First-principles data

| compound | space group | case | theory | mean atomic volume [Å³ per atom] | measured |
|---|---|---|---|---|---|
| Y5PtAu2 | Pbam | - | r²SCAN | 25 | - |
| Sr4CoIr3O12 | P-1 | - | r²SCAN+U | 12 | - |
| tungsten diselenide (WSe2) | P-6m2 | - | r²SCAN+rVV10 | 21 | WSe2 (P63/mmc): volume 20.26 Å³/atom (diffraction) |
| W3SiN6 | P21 | - | r²SCAN | 11 | - |
| Pt3Al4 | R-3m | - | SevenNet-l3i5 (machine-learned potential) | 16 | - |
| Rb2Pb2Ti2O7 | P-3m1 | - | r²SCAN | 20 | - |
| Yb2Ni12P7 | P-6 | - | rVV10 | 13 | volume 12.36 Å³/atom (diffraction) |
| SnWMoS6 | Cm | +1% uniaxial strain along [010] | rVV10 | 21 | - |